HSE06 gives GdIr2Ga2 (space group I4/mmm) (ε_[001] = +1%, uniaxial) (remark: without LO-TO splitting) a highest optical phonon frequency at Γ of 259 cm⁻¹. r²SCAN gives CuGaSnS4 (space group I-4) (remark: without LO-TO splitting) a highest optical phonon frequency at Γ of 351 cm⁻¹. HSE06 gives TiNb2Si2C5 (space group P3m1) (on the lattice of ZrNb2Si2C5) (remark: without LO-TO splitting) a highest optical phonon frequency at Γ of 756 cm⁻¹. HSE06 gives Ta6WSi (space group Pm-3) (remark: without LO-TO splitting) a highest optical phonon frequency at Γ of 243 cm⁻¹. r²SCAN predicts that GeSi2As4 (space group I-42m) (remark: without LO-TO splitting) has a highest optical phonon frequency at Γ of 427 cm⁻¹. r²SCAN gives L10-ordered FeAu (remark: without LO-TO splitting) a highest optical phonon frequency at Γ of 204 cm⁻¹. r²SCAN gives BaGa2SiS6 (space group P1) (remark: without LO-TO splitting) a highest optical phonon frequency at Γ of 542 cm⁻¹. r²SCAN predicts that germanium diarsenide (space group Pa-3) (remark: without LO-TO splitting) has a highest optical phonon frequency at Γ of 260 cm⁻¹. MACE-MPA-0 (machine-learned potential) gives Al2B3As3Sb2 (space group Imm2) (at a pressure of 8 GPa) (remark: without LO-TO splitting) a highest optical phonon frequency at Γ of 531 cm⁻¹. r²SCAN predicts that lithium hexafluoroplatinate(IV) (space group P42/mnm) (remark: without LO-TO splitting) has a highest optical phonon frequency at Γ of 629 cm⁻¹. r²SCAN predicts that CsTl2NbSe4 (space group I-42m) (lattice parameters set to RbTl2NbSe4 values) (remark: without LO-TO splitting) has a highest optical phonon frequency at Γ of 315 cm⁻¹. r²SCAN predicts that Cu3NbSeTe3 (space group R3m) (remark: without LO-TO splitting) has a highest optical phonon frequency at Γ of 299 cm⁻¹. PET-OMAD-S+D3(BJ) (machine-learned potential) gives Sr2GaP2O8F2 (space group P21/c) (remark: without LO-TO splitting) a highest optical phonon frequency at Γ of 1048 cm⁻¹. PBEsol predicts that InGaPSb (space group Pmm2) (ε_[100] = -1.5%, uniaxial) (remark: without LO-TO splitting) has a highest optical phonon frequency at Γ of 311 cm⁻¹. r2SCAN+rVV10 gives WMoS4 (space group P-3m1) (remark: without LO-TO splitting) a highest optical phonon frequency at Γ of 473 cm⁻¹. Measurements on CS2 (Cmce) find a highest zone-centre phonon of 1530 cm⁻¹ (ATR infrared). HSE06+D3(BJ) gives carbon bisulfide (space group C2/c) (remark: without LO-TO splitting) a highest optical phonon frequency at Γ of 1544 cm⁻¹. PET-OMAD-S+D3(BJ) (machine-learned potential) gives Mg2Hg3Se3Te2 (space group R3m) (-1.5% biaxial strain in the (0001) plane) (remark: without LO-TO splitting) a highest optical phonon frequency at Γ of 319 cm⁻¹. PBEsol gives Bi2SiO5 (space group Cmc21) (-0.5% biaxial strain in the (100) plane) (remark: without LO-TO splitting) a highest optical phonon frequency at Γ of 1008 cm⁻¹. SevenNet-0 (machine-learned potential) predicts that ScAu2NiB (space group P4/mmm) (remark: without LO-TO splitting) has a highest optical phonon frequency at Γ of 593 cm⁻¹. r²SCAN gives PdHgF6 (space group R-3) (lattice parameters set to NiHgF6 values) (remark: without LO-TO splitting) a highest optical phonon frequency at Γ of 598 cm⁻¹. vdW-DF3-opt2 predicts that L12 TiRh3 (remark: without LO-TO splitting) has a highest optical phonon frequency at Γ of 224 cm⁻¹. r²SCAN gives Sr2PtO4 (space group I41/acd) (remark: has imaginary modes; without LO-TO splitting) a highest optical phonon frequency at Γ of 707 cm⁻¹. r²SCAN predicts that Sn2PbSi (space group P3m1) (remark: without LO-TO splitting) has a highest optical phonon frequency at Γ of 409 cm⁻¹. r2SCAN+rVV10 gives Ba4BiAsO (space group I4mm) (remark: without LO-TO splitting) a highest optical phonon frequency at Γ of 268 cm⁻¹.